Computed values

- Cd2GeSiP4 (I-4): r2SCANh calculated lowest direct bandgap 2.13 eV, calculated electronic band gap Eg with SOC included 2.13 eV, D_calc 4.30 g/cm3
- NaSbCO₇S (P2₁): DFT (r2SCAN) calculated lowest direct bandgap 4.70 eV, calculated electronic band gap Eg with SOC included 4.61 eV
- takedaite (calcium orthoborate): hybrid DFT (HSE06) calculated lowest direct bandgap 6.76 eV
- CrPdSbO₆ (P4₂nm): hybrid DFT (HSE06) calculated lowest direct bandgap 2.16 eV, calculated electronic band gap Eg with SOC included 2.14 eV
- Hg₃Se₂Br₂ (C2/m): revTPSS calculated lowest direct bandgap 1.84 eV [lab value: band gap = 2.22 eV (direct)]
- InCe₃K₃S₈ (R3̄m): hybrid DFT (HSE06) calculated lowest direct bandgap 1.29 eV
- OsNaAsO₆ (C2): hybrid DFT (HSE06) calculated lowest direct bandgap 1.92 eV
- AuPO4 (C2/c): hybrid DFT (HSE06) calculated lowest direct bandgap 3.56 eV, calculated electronic band gap Eg with SOC included 3.64 eV
- InYNa₂Br₆ (R3): r2SCAN+rVV10 calculated lowest direct bandgap 3.58 eV
- AlGa₂LaS₆ (C2/c): hybrid DFT (HSE06) calculated lowest direct bandgap 3.35 eV, calculated electronic band gap Eg with SOC included 3.23 eV
- RhBiTe (P2₁3): hybrid DFT (HSE06) calculated lowest direct bandgap 0.63 eV
- CrTlLi₂F₆ (C2/c): hybrid DFT (HSE06) calculated lowest direct bandgap 5.24 eV, calculated electronic band gap Eg with SOC included 5.09 eV
- BaZrN2 (P4/nmm): hybrid DFT (HSE06) calculated lowest direct bandgap 2.10 eV, D_calc 5.88 g/cm3, formation energy ΔEcp relative to the most competing phases -135 meV atom⁻¹ [lab value: smallest direct gap = 1.99 eV (298 K, diffuse reflectance)]
- In₄SeS₃ (Pmn2₁): hybrid DFT (HSE06) calculated lowest direct bandgap 1.68 eV, calculated electronic band gap Eg with SOC included 1.49 eV
- CoBe₂BaF₈ (C2/m): hybrid DFT (HSE06) calculated lowest direct bandgap 5.27 eV
- ThCs₂I₂Br₄ (I4/mmm): hybrid DFT (HSE06) calculated lowest direct bandgap 4.48 eV, calculated electronic band gap Eg with SOC included 4.19 eV, calculated minimum direct band gap with spin-orbit coupling 4.19 eV
- Cu₂KPSe₄ (P2₁3): hybrid DFT (HSE06) calculated lowest direct bandgap 1.81 eV
- zinc aluminate spinel, on the r2SCAN structure: HISS calculated lowest direct bandgap 7.13 eV
- Sr2SnO4 (Cmce): hybrid DFT (HSE06) calculated lowest direct bandgap 4.80 eV [lab value: optical gap = 4.6 eV (roughly, at an unstated temperature, by optical absorption)]
- V₆SnO₁₂ (P1̄): r2SCAN+U calculated lowest direct bandgap 0.86 eV
- C12H16NiO2S8 (P-1): r2SCAN+rVV10 calculated lowest direct bandgap 0.66 eV
- SrNp2N4 (Cmcm): DFT (r2SCAN) calculated lowest direct bandgap 0.87 eV
- CdSiSb₂ (I4̄2d): GW (G0W0 from r2SCAN) calculated lowest direct bandgap 0.93 eV, QP renormalization factor Z_VBM 0.76, Z_CBM 0.77, calculated electronic band gap Eg with SOC included 0.79 eV, calculated minimum direct band gap with spin-orbit coupling 0.79 eV
- OsRb₂Br₅Cl (I4mm): hybrid DFT (HSE06) calculated lowest direct bandgap 1.50 eV
- AlAgSiSe₄ (I4̄): hybrid DFT (HSE06) calculated lowest direct bandgap 2.25 eV
- VCs₄S₄ (P4₂/nmc): hybrid DFT (HSE06) calculated lowest direct bandgap 2.06 eV
- CsZn4SbO7 (P63mc): hybrid DFT (HSE06) calculated lowest direct bandgap 2.77 eV, calculated electronic band gap Eg with SOC included 2.74 eV, calculated minimum direct band gap with spin-orbit coupling 2.75 eV
- CuH₈C₁₀O₄F₆ (P1̄): hybrid DFT (HSE06) calculated lowest direct bandgap 3.87 eV
- Ca5Sn2 (Cccm): hybrid DFT (HSE06) calculated lowest direct bandgap 0.47 eV, calculated electronic band gap Eg with SOC included 0.08 eV, calculated minimum direct band gap with spin-orbit coupling 0.48 eV
- FeAcNaH₆ (P3m1): hybrid DFT (HSE06) calculated lowest direct bandgap 2.94 eV, calculated electronic band gap Eg with SOC included 2.92 eV, calculated minimum direct band gap with spin-orbit coupling 2.92 eV
- SnIn₂O₅ (Cmcm): r2SCANh calculated lowest direct bandgap 2.95 eV, D_calc 6.35 g/cm3, formation energy ΔEcp relative to the most competing phases 58 meV atom⁻¹
- CsSH (P21/m): hybrid DFT (HSE06) calculated lowest direct bandgap 4.31 eV, calculated electronic band gap Eg with SOC included 4.28 eV